Computed values

Formula & Space group & System & lab value & Method & Remark & Result \\
\hline
Cd3SiO5 & P4/nmm & - & - & DFT-r2SCAN & - & calculated E$_g$^dir 1.56 eV \\
LaFe$_3$CoB$_4$ & Pc & - & - & DFT-r2SCAN & - & shear modulus μ 108 GPa; E-modulus 266 GPa \\
double perovskite Ba$_2$HoRuO$_6$ & - & - & - & DFT-r2SCAN & - & density 7.31 g cm⁻³; energy above the lowest-energy combination of other phases -73 meV/atom \\
Cr$_3$Sb$_2$AsO$_{12}$ & Cmmm & - & - & r2SCAN+U & - & enthalpy of formation -1.9 eV atom⁻¹ \\
Ta2OsB2 & P4/mnc & no spin & - & DFT-PBE & - & enthalpy of formation -0.6 eV atom⁻¹ \\
VCoB$_8$ & Fdd2 & - & - & DFT-r2SCAN & - & total magnetic moment per atom 0.1 μB/atom \\
KMoON & P6$_3$mc & - & - & r2SCAN+rVV10 & - & density 5.70 g cm⁻³; cohesive energy 4.90 eV atom⁻¹ \\
UN$_2$ & Pnma & - & - & DFT-r2SCAN & - & shear modulus μ 93 GPa; E-modulus 241 GPa \\
NiPtTe$_3$ & R$\bar{3}$m & - & - & r2SCAN+rVV10 & - & V/N 23 Å³/atom \\
Cs$_3$IrO$_5$ & P4/mbm & - & - & DFT-r2SCAN & - & V/N 23 Å³/atom \\
HgF$_2$ & P$\bar{3}$m1 & - & HgF2 (cubic, Fm-3m): formation enthalpy -422.6 kJ/mol (298 K) & r2SCAN+D4 & - & enthalpy of formation -1.5 eV atom⁻¹ \\
GaAlN$_2$ & R$\bar{3}$m & +0.8% uniaxial strain along [0001] & - & DFT-PBE & - & V/N 9 Å³/atom \\
hcp Cd & - & at 2 GPa & Cd (P63/mmc) at ambient pressure: density 8.6 g/cm³ (298 K, rounded value); Cd (hcp, P63/mmc) at ambient pressure: a = 2.979, c = 5.616 Å (293 K) & DFT-PBEsol & - & a-axis length 2.985 angstrom; lattice parameter c 5.226 angstrom; density 9.257 g cm⁻³; average nearest-neighbor distance 2.985 angstrom; minimum first-shell distance around Cd 2.985 angstrom; first-shell Cd bond distance (max.) 3.130 angstrom \\
TiGeO$_4$ & I$\bar{4}$ & - & - & G0W0 with spin-orbit coupling & - & calculated band gap 7.3 eV \\
Ac2Ti3Si2O13 & Cm & - & - & DFT-r2SCAN & - & total magnetic moment per atom 0.0 μB/atom \\
NaAl$_2$Ge$_2$ & P$\bar{3}$m1 & - & - & DFT-r2SCAN & - & density 3.34 g cm⁻³; energy above the lowest-energy combination of other phases 32 meV/atom; cohesive energy 3.33 eV atom⁻¹; DOS at E$_F$ 0.38 per eV per atom \\
cubic ReO$_3$ & Pm$\bar{3}$m & at 20 GPa & ReO3 (ReO3 type, Pm-3m) at ambient pressure: C11 570 GPa (single crystal, 303 K, free vibration resonance), C12 7 GPa (single crystal, 303 K, free vibration resonance); ReO3 (cubic, Pm-3m) at ambient pressure: shear modulus 110.4 GPa (300 K, Hill average from single-crystal elastic constants, ultrasonic pulse) & DFT-PBEsol & - & density of states within about 0.2 eV of the Fermi energy 0.197 states/eV per atom; mean Fermi speed 9.429 10⁵ m/s; G$_H$ 141.5 GPa; isotropic Young's modulus in the Voigt–Reuss–Hill (VRH) scheme 373.8 GPa; stiffness matrix element C11 867.0 GPa; stiffness matrix element C12 86.99 GPa \\
MgZnO$_2$ & R$\bar{3}$m & - & MgZnO2 (alloy, P63mc): band gap 4.5 eV (film) & DFT (LDA) & - & calculated direct band gap 3.195 eV \\
wurtzite ZnS & P6$_3$mc & - & volume 19.81 Å³/atom (diffraction) & DFT-PBEsol & - & V/N 19 Å³/atom \\
Y3TiBi5 & P63/mcm & - & - & a learned potential, quasi-harmonic to first order, on a structure that the potential relaxed and DFT didn't & - & MLIP-predicted CLTE at T = 300 K, averaged over the three axes 14.9 ×10⁻⁶ K⁻¹; Grüneisen γ (300 K, ML potential) 1.94; thermal pressure coefficient at 300 K from a machine-learning potential 2.95 MPa/K; axial thermal expansivity along a at T = 300 K using a machine-learned force field 12.9 ×10⁻⁶ K⁻¹; linear thermal expansion coefficient along the b axis at 300 K from a machine-learned potential 12.9 ×10⁻⁶ K⁻¹; linear thermal expansion coefficient α$_c$ at 300 K calculated with a machine learning interatomic potential 18.8 ×10⁻⁶ K⁻¹ \\
TlBiFe$_2$O$_5$ & P4/mmm & - & - & r2SCAN+U & - & calculated band gap 1.7 eV \\
antiperovskite Sr3NSb & Pm-3m & at 2 GPa & Sr3NSb (Pm-3m) at ambient pressure: band gap 1.15 eV (powder, diffuse reflectance) & HSE06@PBE & - & calculated direct band gap 1.085 eV \\
AgZnAl & Ama2 & - & - & DFT-PBEsol & - & PBEsol orientation-averaged coefficient of linear thermal expansion α at 300 K in the full quasiharmonic approximation 25.0 ×10⁻⁶ K⁻¹; PBEsol percentage of the other modes' thermal expansion cancelled at 300 K by phonons that stiffen on expansion 0.0 %; mismatch between the PBEsol mean linear thermal expansion coefficient at 300 K and 21 × 10⁻⁶ K⁻¹ 0.1 ×10⁻⁶ K⁻¹ \\
TiTa$_3$ & Cmmm & - & - & EAM (force field) & - & V/N 18 Å³/atom \\
CrS & P4$_2$/mmc & - & CrS (α): formation enthalpy -155.65 kJ/mol (298 K) & DFT-PBE & - & enthalpy of formation -0.4 eV atom⁻¹ \\
GaAs & - & +1.2% uniaxial strain along [110] & - & DFT (LDA) & - & lowest zone-center optical phonon frequency (negative if imaginary) 268.1 cm-1 \\
GeSi$_2$ & P$\bar{3}$m1 & -1.2% uniaxial strain along [1-100] & - & DFT-PBE & doubtful: the k-points may have missed a band edge, or a crossing of bands & conduction-band effective mass 0.27 m_0 \\
Sc4Ru7Ge6 & Im-3m & - & - & PET-OMAD, quasi-harmonic to first order, on a structure that the potential relaxed and DFT didn't & - & MLIP-predicted CLTE at T = 300 K, averaged over the three axes 9.2 ×10⁻⁶ K⁻¹; mean linear thermal expansion coefficient from 300 to 1000 K predicted by a machine-learning potential 9.6 ×10⁻⁶ K⁻¹; Grüneisen γ (300 K, ML potential) 1.79; thermal pressure coefficient at 300 K from a machine-learning potential 4.50 MPa/K; axial thermal expansivity along a at T = 300 K using a machine-learned force field 9.2 ×10⁻⁶ K⁻¹; linear thermal expansion coefficient along the b axis at 300 K from a machine-learned potential 9.2 ×10⁻⁶ K⁻¹ \\
ballistically displaced Tl in GaAs subjected to +1% strain & - & - & - & VASP (LDA) & - & min. incident e⁻ energy for displacement 647 keV; Frenkel energy 5.00 eV; energy barrier for return 0.195 eV; Ω$_{rel}$ (pair) -1.47 Å³ \\
ScRhPd$_2$H$_2$ & I$\bar{4}$m2 & - & - & DFT-r2SCAN & - & V/N 11 Å³/atom \\
CaGa2Ge2 & P-3m1 & - & - & DFT-r2SCAN & - & enthalpy of formation -0.4 eV atom⁻¹ \\
fcc La & Fm-3m & -2% biaxial strain in the (001) plane & - & DFT-PBE & - & ρ$_{0λ}$ within the basal plane 7.735 10⁻¹⁶ Ω m²; ρ$_0$ × λ (∥ c) 7.411 10⁻¹⁶ Ω m²; energy relative to the unstrained structure 3.635 meV/atom; half-trace of the in-plane stress tensor (compression negative) -0.816 GPa \\